rock-salt HfN (space group Fm-3m), +1% uniaxial strain along [001] by optB86b-vdW → cell volume per atom 11.6 Å3/atom; vs experiment: unstrained HfN (Fm-3m): volume 11.53 Å³/atom (diffraction)
rhombohedral Li$_{4}$AgCuBi$_{2}$ (space group R3m) by DFT (PBEsol) → a-axis lattice constant 4.655 Å, lattice constant c 22.79 Å
cubic BaCd (space group Pm$\bar{3}$m) by PBEsol with the coupling to phonons → Sommerfeld coefficient 4.59 mJ/(mol K²)
trigonal ScAlCO (space group P3m1) by DFT (r2SCAN) → enthalpy of formation -1.91 eV per atom
LiNi2CuB2 (space group P62, No. 171) by DFT (r2SCAN) → cell volume per atom 9.7 Å3/atom
cubic cesium zirconium chloride (Cs$_{2}$ZrCl$_{6}$) (space group Fm$\bar{3}$m) by DFT (r2SCAN) → net magnetization 0.00 μ_B/atom
Hf2Zr2Zn3Ga (space group Fmmm) by DFT (r2SCAN) → enthalpy of formation -0.32 eV per atom
AlB2-type hafnium diboride, applied [1$\bar{1}$00]–[11$\bar{2}$0] shear of +3% by PBE+SOC → electronic DOS in a window of about ±0.2 eV centered on the Fermi energy 0.098 states/eV per atom
tetragonal ordered Hf$_{0.25}$Zr$_{0.5}$Ti$_{0.25}$N (space group P4/mmm) by DFT (PBEsol) → lowest zone-center optical phonon frequency (negative if imaginary) 165.9 cm-1, phonon contribution to the basal-plane electrical resistivity at 300 K 17.02 micro-ohm cm, phonon-limited electrical resistivity ρ$_{c}$ at 300 K 16.97 micro-ohm cm, e-ph coupling constant 0.823, electron mean free path at 300 K 4.026 nm
trigonal TiMoGe (space group P3m1) by DFT (PBEsol) → lowest zone-center optical phonon frequency (negative if imaginary) 139.2 cm-1
copper(I) iodide-V by DFT (r2SCAN) → effective hole mass m$_{h}$* along the direction of largest mass 1.16 m₀, VB1–VB2 splitting at the VBM 0.00 eV, closest approach in energy of the next band to the lowest conduction band in the vicinity of the CBM 1.40 eV, smallest separation ΔE$_{min}$ to the next band for near-edge hole states 0.00 eV, r2SCAN mean in-plane electron effective mass m$_{e}$* 0.24 m₀; vs experiment: CuI (F-43m): hole mass 1.4 m_e (from emission band temperature shift, exciton-electron collision emission)
tetragonal ordered Hf$_{0.5}$Ti$_{0.5}$N (space group P4/nmm), (100) face, thickness t = 7.8 Å by DFT (PBEsol) → workfunction 3.12 eV